1. Ti11PdP8 (space group Pbam): r2SCAN meta-GGA volume 15 Å³/atom
2. TaGa2Al (space group #119): r2SCAN meta-GGA electron phonon coupling lambda 0.12, three lowest branches share of lambda 21 %, superconducting temperature 0.00 K, superconducting temperature anisotropic 0.00 K, Sommerfeld coefficient with phonon enhancement 1.7 mJ/(K² mol of formula units), states of both spins at Fermi level 0.16 per eV per atom
3. MgNiO3 (space group R-3), (0001) surface, 4.5 Å film: PET-OMAD-S (machine-learned potential) surface energy 1.1 J/m2
4. LiSiBO4 (space group #82): r2SCAN meta-GGA largest Pockels coefficient 0.45 pm/V, largest n3r 1.89 pm/V, largest n3r over the permittivity along the field 0.28 pm/V
5. VMoCo6 (space group #187): r2SCAN+SOC magnetic anisotropy constant -0.53 MJ/m³, magnetic anisotropy energy -0.041 meV per magnetic atom, spin magnetisation 0.39 T
6. Se-As-Ge glass (31 at.% As and 13 at.% Ge, balance Se): r2SCAN+rVV10 (remark: a learned potential made the glass; this method failed its lab check; its conductivities tend to be low) Allen-Feldman thermal conductivity at 300 K 0.152 W/(m K), thermal diffusivity at 300 K 0.114 mm²/s
7. EuMn2O5 (space group #55): r2SCAN+U volume 11 Å³/atom [experimental value: volume = 11.26 Å³/atom (diffraction)]
8. Zr0.8Y0.2O1.63N0.18/GaN: r2SCAN with hybrid band edges (remark: a learned potential made the glass; this method failed a lab check: barrier for electrons) electron barrier 1.034 eV
9. Sc3GeTe2 (space group #15), Sb incorporated on the Ge sublattice (Sb_Ge), substituted fraction x = 1/6: r2SCAN+rVV10 substitution energy -0.2 eV
10. Hf4SiC3 (space group #194): DFT (PBEsol) volume 14 Å³/atom
11. Ta2Nb5V (space group I4/mmm): r2SCAN meta-GGA resistivity times mean free path along worst axis 9.31 ×10⁻¹⁶ Ω m²
12. YHg2 (space group P6/mmm): r2SCAN meta-GGA unscreened plasma energy of free electrons 5.29 eV, least unscreened plasma energy over polarisations 4.50 eV, lowest plasmon 6.85 eV, plasmonic quality −ε1/ε2 at 633 nm 0.20, sunlight absorbed by an opaque piece 41 %, daylight through a 10 nm film 31 %
13. zircon-type ScPO4, vacant O site (Va_O), growth conditions most conducive to defect formation: r2SCAN with HSE06 band edges formation energy with Fermi level at valence band top (charge +2) -4.38 eV, formation energy with Fermi level at valence band top (charge +1) -1.25 eV, formation energy with Fermi level at valence band top (charge 0) 1.31 eV, formation energy with Fermi level at valence band top (charge -2) 14.97 eV
14. FrP3O8 (space group #147): r2SCAN meta-GGA gap slope with pressure 117 meV/GPa, calculated gap slope with log volume -5.70 eV, calculated least direct gap slope with log volume -6.52 eV, hydrostatic bulk modulus 48.6 GPa
15. Y4Ir2Pd (space group #12): DFT (PBEsol) volume 22 Å³/atom
16. Fd-3m MgAl2O4(110) on Fd-3m CoAl2O4(110): r2SCAN+rVV10 with HSE06 band edges valence offset (film less substrate) -1.80 eV, conduction offset (film less substrate) 0.386 eV